Computed values

orthorhombic Ba2 P2 Zn1 (Cmc2₁, no. 36)
functional: r2SCAN+rVV10
electrons per atom (filled shells, Ba 5p): 6.0
band centre from the valence band top (filled shells, Ba 5p): -13.29 eV
electrons per atom (filled shells, Zn 3d): 10
band centre from the valence band top (filled shells, Zn 3d): -7.25 eV
electrons per atom (filled shells, P 3p): 4.9
band centre from the valence band top (filled shells, P 3p): -1.76 eV

monoclinic As3 Br1 Hg2 (C2/c, no. 15)
functional: r2SCAN
lowest optical phonon at the zone centre (negative if imaginary): 29.17 cm⁻¹
mean lattice thermal conductivity at 300 K: 1.031 W/(m K)
mean lattice thermal conductivity at 300 K with a single isotope of each element: 1.033 W/(m K)

tetragonal Ba1 Bi1 Cu1 La1 O5 (P4mm, no. 99)
functional: r2SCAN+U
energy of formation: -2.2 eV per atom

monoclinic LiNbO₃ (lithium niobate) (C2/c, no. 15)
functional: r2SCAN
field gradient Vzz (Nb): 4.92 ×10²¹ V/m²
field gradient's asymmetry (Nb): 0.10
quadrupole coupling size (Nb): 38.0 MHz
highest NQR line (Nb): 6.33 MHz
experimental value: LiNbO3 (R3c): quadrupole coupling = 22.02 MHz (for Nb, for ⁹³Nb)

tetragonal La2 Rh3 Sb4 Sc1 (P4̄m2, no. 115)
functional: r2SCAN
unscreened plasma energy of free electrons: 3.04 eV
least unscreened plasma energy over polarisations: 1.53 eV
lowest plasmon: 15.20 eV
sunlight absorbed by an opaque piece: 52 %
daylight through a 10 nm film: 31 %
width of hyperbolic range: 0.00 eV

GeO₂ (011̄1) [P3₁21] on a HgCdO₂ (111̄) [C2/m] substrate, fit 2
functional: r2SCAN+rVV10
shortest distance across: 1.74 Å

trigonal Li2 Nb2 S1 Se3 (P3m1, no. 156), under uniaxial strain of -3% in the [112̄0] direction
functional: PET-OMAD-S+D3(BJ) (machine-learned potential)
remark: without LO-TO splitting
top optical phonon: 413 cm⁻¹

tetragonal In1 Ni6 W1 (P4/mmm, no. 123)
functional: PET-OMat-S (machine-learned potential)
lowest optical phonon at the zone centre (negative if imaginary): 106.4 cm⁻¹

trigonal C1 Ge4 Si1 (P3m1, no. 156)
functional: PBEsol
volume: 19 Å³ per atom

tetragonal Mn1 Ru1 V4 (P4/mmm, no. 123)
functional: r2SCAN
Neel temperature: 1310 K
mean field temperature: 2120 K
Curie Weiss temperature: -3680 K
magnon bandwidth: 680 meV
fastest magnon speed: 170 km/s

orthorhombic As1 Ba2 Mg1 Sb1 (Cmc2₁, no. 36)
functional: r2SCAN+rVV10 and r2SCAN
strongest Raman line: 70 cm-1
strongest Raman line percent of area: 21
strongest Raman line efficiency: 940 ×10⁻⁹ per cm per sr
total Raman efficiency: 4400 ×10⁻⁹ per cm per sr
mean electronic permittivity: 8.43

cubic Fe1 O6 Sr2 Zn1 (Fm3̄m, no. 225)
functional: MACE-MPA-0 (machine-learned potential)
volume: 12 Å³ per atom

tetragonal Ge3 O4 (P4₂/mbc, no. 135), N-on-O substitution (N_O), Wyckoff position 8h (0.1, 0.62, 0), at the chemical potential limit most favourable to the defect
functional: r2SCAN with HSE06 band edges
remark: further charges may be stable
formation energy with Fermi level at valence band top (charge 0): 1.49 eV
formation energy with Fermi level at valence band top (charge -1): 2.37 eV

rhombohedral Ag6 Au1 (R3̄m, no. 166), 10 GPa
functional: EAM (force field)
volume: 16 Å³ per atom

cubic F6 In1 Ta1 (Fm3̄m, no. 225)
functional: r2SCAN+rVV10
density: 3.38 g/cm³
energy above competing phases: 64 meV/atom
cohesive energy: 5.08 eV/atom

rhombohedral Al2 Au2 Mg2 Sr1 (R3̄m, no. 166)
functional: r2SCAN
volume: 22 Å³ per atom

(111̄)-oriented monoclinic N6 Sr5 Ti2 surface (C2/c, no. 15)
functional: r2SCAN
surface ionization energy: 2.4 eV

rhombohedral Hf2 N5 Rb1 Zr2 (R3̄m, no. 166)
functional: r2SCAN
bulk modulus: 174 GPa

Am2OI3 (C2/m)
functional: r2SCAN+rVV10
mean Bader charge (Am): 1.63 e
mean Bader charge (O): -1.36 e
mean Bader charge (I): -0.63 e

(001)-oriented triclinic Ga3 La2 Ru2 surface (P1̄, no. 2), outermost layer half a layer of Ga, subsurface Ru
functional: r2SCAN
outer atoms move out from slab middle (Ga): -0.28 Å

orthorhombic Cu3 P1 S2 Se2 (Pmn2₁, no. 31)
functional: r2SCAN
bulk modulus: 79 GPa

(0001)-oriented AlB2-type scandium diboride surface (P6/mmm, no. 191), outermost layer half a layer of Sc, subsurface 2 B
functional: r2SCAN
tensile surface stress averaged over directions: 2.4 N/m

KCN6O2 (P-1)
functional: HISS
calculated band gap: 5.0 eV

a-B₀.₈Sr₀.₂O₁.₄/4H-SiC stack
functional: r2SCAN with hybrid band edges
remark: a learned potential made the glass
hole barrier: 3.13 eV